When Rh₂NiLaB₂ (space group Cmmm, orthorhombic) is calculated with r2SCAN meta-GGA, the computed band gap is 0.00 eV. We ran MACE-MPA-0+D3(BJ) (machine-learned potential) on a sheet of 2H-WSSe (space group P63mc) (1 layer) and found that its cleavage energy is 0.52 J/m². We ran PET-OMat-S (machine-learned potential) on hexagonal titanium diboride ((0001) in-plane biaxial strain of +2%) and found that its lowest optical phonon at the zone centre (negative if imaginary) is 485.4 cm⁻¹. We ran DFT (PBE) on zinc-blende gallium nitride and found that its volume is 11.8 Å³ per atom. In experiments on GaN (P63mc), the volume is 11.52 Å³/atom (diffraction). We ran r2SCAN meta-GGA on V₂TaSi (space group Ama2, orthorhombic) and found that its net magnetic moment is 0.21 μB per atom. We ran PBEsol, quasi-harmonic to first order on SnNb₄B₂S (space group P6̄m2, hexagonal) and found that its mean linear thermal expansion at 300 K by PBEsol is 6.5 10⁻⁶/K, its mean linear thermal expansion from 300 to 1000 K by PBEsol is 7.3 10⁻⁶/K, its mean Grüneisen parameter at 300 K by PBEsol is 1.51, its thermal expansion along a at 300 K by PBEsol is 5.3 10⁻⁶/K, its thermal expansion along b at 300 K by PBEsol is 5.3 10⁻⁶/K and its thermal expansion along c at 300 K by PBEsol is 8.9 10⁻⁶/K. When YAcSe2 (space group R3m) is calculated with r2SCAN meta-GGA, the width of the hyperbolic range of photon energy is 0.00 eV, the chroma C* is 30, the lightness L* is 65, the redness a* is 18, the yellowness b* is 24 and the least plasma energy over polarisations is 1.75 eV. When SnCa (space group P4/mmm, tetragonal) is calculated with r2SCAN meta-GGA, the share of sunlight that a flat surface absorbs is 37 %, the plasmonic quality −ε1/ε2 at 555 nm is 0.43, the reflectance at 555 nm is 57 %, the contrast of the reflectance between polarisations at 555 nm is 31 points and the ratio of the second-greatest to the greatest of the three principal plasma energies is 1. When cubic boron arsenide (space group F4̄3m, cubic) is calculated with PET-OMAD-S (machine-learned potential), the volume is 13.6 Å³ per atom. In the lab, it shows a volume of 13.63 Å³/atom (diffraction). We ran r2SCAN+rVV10 on elpasolite ErNaCs₂Cl₆ (remark: 4f moments left out) and found that its net magnetic moment is 0.00 μB per atom. When Mo₂CGe (space group P6̄m2, hexagonal) is calculated with r2SCAN meta-GGA, the elastic constant C13 is 176.2 GPa, the elastic constant C33 is 495.9 GPa, the elastic constant C44 is 196.6 GPa, the Drude plasma energy (mean over directions) is 4.090 eV, the Drude plasma energy (in the basal plane) is 3.492 eV and the Drude plasma energy (along c) is 5.079 eV. When AlNi₂Y₂ (space group Immm, orthorhombic) is calculated with r2SCAN meta-GGA, the net magnetic moment is 0.00 μB per atom. We ran r2SCAN+rVV10 on Yb₂Ca₂Sb₂Te (space group P2₁2₁2₁, orthorhombic) and found that its volume is 29.2 Å³ per atom. We ran vdW-DF3-opt2 on SnGeTe₂ (space group P4/mmm, tetragonal) and found that its volume is 29.5 Å³ per atom. When alpha-zirconium (space group P6₃/mmc, hexagonal) (uniaxial ε_[112̄0] = +2.4%, ε_⊥ = 0) is calculated with DFT (PBEsol), the density of states within about 0.2 eV of the Fermi level is 1.036 states/eV per atom, the Drude plasma energy (mean over directions) is 4.070 eV, the resistivity times mean free path, ρλ (mean over directions) is 13.16 10⁻¹⁶ Ω m², the energy relative to the unstrained cell is 5.352 meV/atom and the uniaxial stress, positive in tension is 3.087 GPa. We ran DFT (PBEsol) on B2 CoGa (space group Pm-3m) (on the lattice of CoAl) and found that its density of states within about 0.2 eV of the Fermi level is 0.573 states/eV per atom, its mean Fermi velocity is 2.823 10⁵ m/s and its largest spin moment on one atom is 0.000 μB.